Calculated properties

DFT-r2SCAN gives tetragonal LaCa2AgSe4 (I4/mmm, tetragonal) a ρ_calc of 5.02 g/cm3, a decomposition energy (negative if stable) of 52 meV atom⁻¹ and a cohesion energy of 4.51 eV atom⁻¹.

DFT-PBE gives fluorite calcium fluoride a V/N of 14.0 Å³/atom. Experimentally, it has a volume of 13.59 Å³/atom (298 K, diffraction).

r2SCAN+rVV10 gives tetragonal Na2KSbS4 (I-42m, tetragonal) a V/N of 24.4 Å³/atom.

DFT-r2SCAN predicts that LiCaFeN2 (C2/m) has a V/N of 13.7 Å³/atom.

r2SCAN+rVV10 predicts that orthorhombic Al2Mg10Sr5N12 (Amm2, orthorhombic) (spin-restricted) has a V/N of 14.1 Å³/atom.

PET-OMAD-S (machine-learned potential) gives tetragonal AuHf2 (I4/mmm, tetragonal) ((001) in-plane biaxial strain of +2.4%) a strain-induced change in total energy of 4.086 meV atom⁻¹ and a half-trace of the in-plane stress tensor (compression negative) of 1.421 GPa.

VASP (PBEsol) predicts that GaP:Be ([Be] = 10^17.25 cm⁻³, growth temperature 750 °C, anion share 0) has a log10 hole carrier concentration (cm-3) of 17.22, an acceptor depth of 0.0392 eV and a supersaturation of the dopant of -0.892 eV.

DFT-PBE predicts that SmRhSe (F-43m) has a ρ_calc of 8.39 g/cm3, a decomposition energy (negative if stable) of 238 meV atom⁻¹ and a Fermi-level density of states of 0.02 per eV per atom.

DFT-PBE predicts that tetragonal lithium hexafluoromanganate(IV) (Li2MnF6) (P42/mnm, tetragonal) has an E_form of -2.68 eV atom⁻¹.

DFT-r2SCAN predicts that potarite (HgPd) has a spectral width of the hyperbolic region of 0.00 eV, a CIELAB chroma C*_ab of 1, a L* of 76, an a* of -1, a b* of 0.00 and a lowest plasma energy ħω_p over all polarisations of 5.97 eV.

r2SCAN+rVV10 gives orthorhombic PtNiS2 (Pmmm, orthorhombic) a V/N of 16.9 Å³/atom.

DFT-PBE predicts that monoclinic SrRbPS4 (P21, monoclinic) has a ρ_calc of 2.72 g/cm3, a decomposition energy (negative if stable) of -56 meV atom⁻¹ and a cohesion energy of 3.78 eV atom⁻¹.

DFT-PBEsol predicts that YBiCu2S4 (P3m1) has a magnetic moment per atom of 0.00 μ_B/atom.

MACE-MPA-0 (machine-learned potential) predicts that trigonal Sn2PdAg (P-3m1, trigonal) has a Hill-averaged shear modulus G_H of 15.60 GPa, a VRH Young's modulus of 43.24 GPa, an elastic tensor component C11 of 77.16 GPa, an elastic tensor component C12 of 62.04 GPa, an elastic tensor component C13 of 42.66 GPa and an elastic tensor component C33 of 120.9 GPa.

DFT-r2SCAN predicts that Rh2Pt7B (P-6m2) has a ρ_calc of 18.55 g/cm3, a decomposition energy (negative if stable) of 17 meV atom⁻¹, a cohesion energy of 5.77 eV atom⁻¹ and a Fermi-level density of states of 1.49 per eV per atom.

GW (G₀W₀@PBE) predicts that rhombohedral TiSiC2 (R3m, rhombohedral) has a theoretical bandgap energy of 1.74 eV.